Simulation summary

We ran PET-MAD, quasi-harmonic to first order, at constant pressure (on a structure that the potential relaxed and DFT didn't) on LaPt in No. 62 and found that its heat capacity at constant pressure at 300 K by a learned potential is 50.2 J/(mol K).
In experiments on Ge (Fd-3m), the linear thermal expansion coefficient is 6.1 10⁻⁶/K (273 to 373 K), the Grüneisen parameter is 0.8 (298 K), the heat capacity is 23.4 J/(mol K) (cubic, single crystal) and the standard entropy is 31.1 J/(mol K) (298.15 K, evaluated compilation). When diamond-cubic Ge in Fd-3m is calculated with DFT-PBE, the mean linear thermal expansion coefficient at 300 K is 7.369 10⁻⁶/K, the mean Grüneisen parameter at 300 K is 0.814, the heat capacity at constant pressure at 300 K is 23.41 J/(mol K) and the entropy at 298.15 K is 33.06 J/(mol K).
We ran PBEsol+DMFT at 600 K on ZnRu2O4 in No. 227 (double counting: following, kelvin: 600) and found that its magnetic ions' share of the states at the poorer edge of the gap by DMFT, taken as 0 if there is no gap or a wide band sets it is 0.0 % and its electronic heat capacity coefficient by DMFT is 78.4 mJ/(mol K²).
We ran r2SCAN, harmonic, at constant volume on ScVGeH in I4/mmm and found that its harmonic heat capacity at 298 K by r2SCAN is 72.8 J/(mol K).
When RuGa in R-3m is calculated with DFT-PBEsol, the mean linear thermal expansion coefficient at 300 K is 10.17 10⁻⁶/K, the mean Grüneisen parameter at 300 K is 2.342, the heat capacity at constant pressure at 300 K is 49.20 J/(mol K) and the entropy at 298.15 K is 66.34 J/(mol K).
Experimentally, Sr3Ru2O7 (Ccce) has a Sommerfeld coefficient of 220 mJ/(mol K²) (zero magnetic field, low-temperature C/T). When Sr3Ru2O7 in No. 139 is calculated with PBEsol+DMFT at 600 K, the magnetic ions' share of the states at the poorer edge of the gap by DMFT, taken as 0 if there is no gap or a wide band sets it is 0.0 % and the electronic heat capacity coefficient by DMFT is 64 mJ/(mol K²).
When Ba3SrAl8 in No. 123 is calculated with PBEsol, harmonic, the ratio of the lowest phonon gap's upper edge to its lower (1 if there is no gap) by PBEsol is 1.05, the zero-point energy by PBEsol is 31.3 meV per atom and the vibrational entropy at 298 K by PBEsol is 421 J/(mol K).
We ran PBEsol, harmonic on Li4BaAl in No. 164 (element: Ba) and found that its ratio of the lowest phonon gap's upper edge to its lower (1 if there is no gap) by PBEsol is 1, its zero-point energy by PBEsol is 40.9 meV per atom, its vibrational entropy at 298 K by PBEsol is 182.4 J/(mol K), its mean frequency of Ba's vibrations by PBEsol is 48 cm⁻¹ and its mean force constant of Ba by PBEsol is 22 N/m.
When KNbO2 in No. 194 is calculated with DFT-PBEsol, the heat capacity at constant pressure at 300 K is 79.88 J/(mol K), the entropy at 298.15 K is 74.20 J/(mol K) and the long-wavelength refractive index (mean over directions) is 2.895.
We ran PET-OMAD-S (machine-learned potential) on rock-salt ScSe in No. 225 and found that its mean linear thermal expansion coefficient at 300 K is 10.41 10⁻⁶/K, its mean Grüneisen parameter at 300 K is 1.505, its heat capacity at constant pressure at 300 K is 47.58 J/(mol K) and its entropy at 298.15 K is 64.16 J/(mol K).
Experimentally, ZrB2 (C32, P6/mmm) at ambient pressure has a linear thermal expansion coefficient of 6.83 10⁻⁶/K and a heat capacity of 48.2 J/(mol K) (298 K). Experimentally, ZrB2 (hexagonal, P6/mmm) at ambient pressure has a linear thermal expansion coefficient of 6.8 10⁻⁶/K (in the basal plane, 298 to 1273 K) and a linear thermal expansion coefficient of 5.9 10⁻⁶/K (along c, 298 to 1273 K). When AlB2-type ZrB2 in No. 191 (pressure: 2.5 GPa) is calculated with DFT-PBEsol, the lowest optical phonon at the zone centre (negative if imaginary) is 468.1 cm⁻¹, the mean linear thermal expansion coefficient at 300 K is 4.447 10⁻⁶/K, the thermal expansion coefficient across the c axis at 300 K is 3.849 10⁻⁶/K, the thermal expansion coefficient along the c axis at 300 K is 5.641 10⁻⁶/K, the mean Grüneisen parameter at 300 K is 1.319 and the heat capacity at constant pressure at 300 K is 47.73 J/(mol K).
Experiment gives LaPb3 (Pm-3m) a linear thermal expansion coefficient of 17.7 10⁻⁶/K (298 K, thermal expansion measured between 77 and 900 K). We ran DFT-PBEsol on LaPb3 in Pm-3m and found that its mean linear thermal expansion coefficient at 300 K is 17.48 10⁻⁶/K, its mean Grüneisen parameter at 300 K is 2.017, its heat capacity at constant pressure at 300 K is 103.68 J/(mol K) and its entropy at 298.15 K is 216.16 J/(mol K).